First-principles data

Calculations on NaLi2RuF6 (R3) with DFT (r2SCAN) yield a local magnetic moment on Ru of 0.65 Bohr magnetons.
Calculations on Ag2PbRhF8 (P2/m) with DFT (r2SCAN) yield a local magnetic moment on Ag of 0.19 Bohr magnetons and a local magnetic moment on Rh of 0.26 Bohr magnetons.
With DFT (r2SCAN), we obtain for CuMn2S4 (Fd-3m) a local magnetic moment on Cu of -0.14 Bohr magnetons, a local magnetic moment on Mn of 3.54 Bohr magnetons and a local magnetic moment on S of -0.09 Bohr magnetons.
Calculations on LaYGa (P4/nmm) with DFT (r2SCAN) yield a local magnetic moment on La of 0.21 Bohr magnetons, a local magnetic moment on Y of 0.27 Bohr magnetons and a local magnetic moment on Ga of -0.10 Bohr magnetons.
Calculations on ScZr2Zn9 (R-3m) with DFT (r2SCAN) yield a local magnetic moment on Sc of 0.16 Bohr magnetons and a local magnetic moment on Zr of 0.57 Bohr magnetons.
Calculations on YCo4Al8 (I4/mmm) with DFT (r2SCAN) yield a local magnetic moment on Y of -0.05 Bohr magnetons and a local magnetic moment on Co of 0.84 Bohr magnetons.
With r2SCAN+U, we obtain for Y2NiMnO6 (P21/c) a local magnetic moment on Ni of 1.65 Bohr magnetons and a local magnetic moment on Mn of 2.71 Bohr magnetons. In experiments on Y2NiMnO6 (P21/c), the ordered moment is 1.77 μB (for Ni, 10 K, neutron powder diffraction) and the ordered moment is 3.12 μB (for Mn, 10 K, neutron powder diffraction).
With DFT (r2SCAN), we obtain for Ba4RhSb (C2/c) a local magnetic moment on Rh of 0.06 Bohr magnetons.
Calculations on Rb3Np2PuS6 (C2/m) with r2SCAN+rVV10 yield a local magnetic moment on Np of 3.63 Bohr magnetons and a local magnetic moment on Pu of 4.81 Bohr magnetons.
With DFT (r2SCAN), we obtain for Sc2TaFe (P4mm) a local magnetic moment on Ta of -0.21 Bohr magnetons and a local magnetic moment on Fe of 1.78 Bohr magnetons.
With DFT (r2SCAN), we obtain for MnRh4In3 (P4/mmm) a local magnetic moment on Mn of 4.12 Bohr magnetons and a local magnetic moment on Rh of 0.17 Bohr magnetons.
Calculations on KFeNbTe3 (P21/m) with r2SCAN+rVV10 yield a local magnetic moment on Fe of 2.95 Bohr magnetons and a local magnetic moment on Nb of -0.70 Bohr magnetons.